Simulation summary

hybrid DFT (HSE06) predicts that BiMg4AlTe4 (R3m) has a theoretical energy band gap of 1.2 eV.

DFT (r2SCAN) gives Ni2Mn2SiSb (I-42d) a mass per unit volume of 6.82 g/cc, an energy above the lowest-energy combination of other phases of 134 meV atom⁻¹, a cohesive energy per atom of 4.15 eV atom⁻¹ and a Fermi-level density of states of 0.38 per eV per atom.

r2SCAN+U gives FeNiLi2O4 (P2/m) (remark: the magnetic order is undecided) a largest site-resolved magnetic moment of 3.94 μB, a volume magnetization μ_0M of 0.99 T, a modulus of the electron spin polarization P(E_F) of 100 % and an E(lowest non-FM order) − E(FM) of 3 meV per magnetic atom.

Measurements on Au (fcc, Fm-3m) find a mean surface energy of 1.4 J/m² (solid surface tension). PET-OMat-S (machine-learned potential) gives the (110) surface of Au (Im-3m) (4.6 Å film) a surface energy of 0.8 J/m2.

DFT (r2SCAN) predicts that lime (CaO) (P = 4 GPa) has a m_h* (harmonic average over directions) of 0.866 m₀.

DFT (PBEsol) gives Fe2MoB4 (Immm) (uniaxially strained by -0.5% along [010]) a longest center-to-vertex distance in the B coordination polyhedron of 2.060 Å and a mean ε_trans of 0.170 %.

r2SCAN+rVV10 predicts that strontium metaborate (SrB2O4) (Aea2) has a bulk modulus of 78 GPa.

DFT (r2SCAN) predicts that cubic VSrO3 (Pm-3m) has a mass per unit volume of 5.47 g/cc, an energy above the lowest-energy combination of other phases of -15 meV atom⁻¹, a cohesive energy per atom of 6.04 eV atom⁻¹ and a Fermi-level density of states of 0.27 per eV per atom.

Measurements on TiAl3 (I4/mmm) find a resistivity of 20 μΩ cm (film, approximate value). DFT (r2SCAN) predicts that D022 titanium trialuminide (I4/mmm) ((001) plane strained biaxially by +1.5%) has an electrical resistivity at 300 K of 11 micro-ohm cm.

a Pourbaix diagram (r2SCAN+U, with tabulated energies of ions and oxides) predicts that FeCuNa2O4 (R-3m) (pH: 13) has a thermodynamic driving force for aqueous decomposition at pH 13 and a potential of 1.5 V of 0.15 eV atom⁻¹, a proportion of atoms other than O and H forming aqueous or gaseous species at 1.5 V and pH 13 of 50 % and a volume ratio of oxygen-containing solid products to the parent phase at pH 13 and 1.5 V of 0.6.

a learned potential, on a structure that the potential relaxed and DFT didn't predicts that CrPd2O6 (Pmn2_1) has a MLIP-relaxed volume (no DFT relaxation) of 10.24 Å3/atom, a formation energy from a machine-learning potential on its own relaxed structure without DFT relaxation of -0.904 eV atom⁻¹ and an energy relative to competing phases from a machine-learning potential, on a geometry optimized with the potential but not with DFT of 38 meV atom⁻¹.

As measured, SnSe2 (phase not stated) has a smallest direct gap of 1.97 eV (single crystal, 77 K, allowed direct transitions, n-type, optical absorption). As measured, SnSe2 (trigonal, P-3m1) has a density of 6.01 g/cm³. HSE06+D3 gives tin(IV) selenide (SnSe2) (Pmc2_1) a theoretical smallest valence-to-conduction band separation at the same k-point of 1.44 eV, a mass per unit volume of 5.32 g/cc and an energy above the lowest-energy combination of other phases of 101 meV atom⁻¹.

r2SCAN+U gives CoKRb2F6 (Fm-3m) (spin-unpolarized) a mass per unit volume of 3.90 g/cc.

r2SCAN with independent particles and G0W0's gap, at long wavelengths predicts that Sn2TeSe (R3m) has a static birefringence Δn (IPA) of 0.002 and an index of refraction n(λ → ∞) at the independent-particle level of 6.56.

In experiments on Cr4Cu3LaO12 (Im-3), the ordered moment is 1.6 μB (for Cr, 5 K, neutron powder diffraction). r2SCAN+U gives Cr4Cu3LaO12 (Im-3) a largest site-resolved magnetic moment of 2.24 μB, a volume magnetization μ_0M of 0.00 T and an E(lowest non-FM order) − E(FM) of -111 meV per magnetic atom.

MACE-MPA-0 (machine-learned potential) predicts that BaGa2H2 (P-3m1) has a wavenumber of the lowest-lying optical phonon at the Brillouin zone centre (negative if imaginary) of 85.40 1/cm.

DFT (r2SCAN) predicts that InAuTh (P-62m) has a magnetization M of 0.0 μB/atom.

DFT (PBEsol) predicts that TaSiC2 (P3m1) has an E_form of 0.1 eV atom⁻¹.

When ScGdGe (I4/mmm) is measured, the saturation moment per atom is 2.467 μB (magnetization at 70 kOe). DFT (PBE) gives ScGdGe (I4/mmm) a largest site-resolved magnetic moment of 7.20 μB, a volume magnetization μ_0M of 1.28 T, a modulus of the electron spin polarization P(E_F) of 26 % and an E(lowest non-FM order) − E(FM) of 21 meV per magnetic atom.

MACE-MPA-0+D3(BJ) (machine-learned potential) gives a two-dimensional crystal of PbMgO2 (P4mm) (4 ML) an energy of cleavage of 0.4 J/m2.

DFT (r2SCAN) predicts that KFeHgAs (P4/nmm) has a mass per unit volume of 5.87 g/cc, a cohesive energy per atom of 2.52 eV atom⁻¹ and a Fermi-level density of states of 0.56 per eV per atom.

DFT (r2SCAN) predicts that ZrP2 (Pnma) has a magnetization M of 0.0 μB/atom.

DFT (PBEsol) predicts that Ac4AsSe3 (Pm-3m) has a magnetization M of 0.0 μB/atom.

DFT (PBE) gives Y4Li2As2Te3 (Imm2) a cell volume per atom of 26 Å3/atom.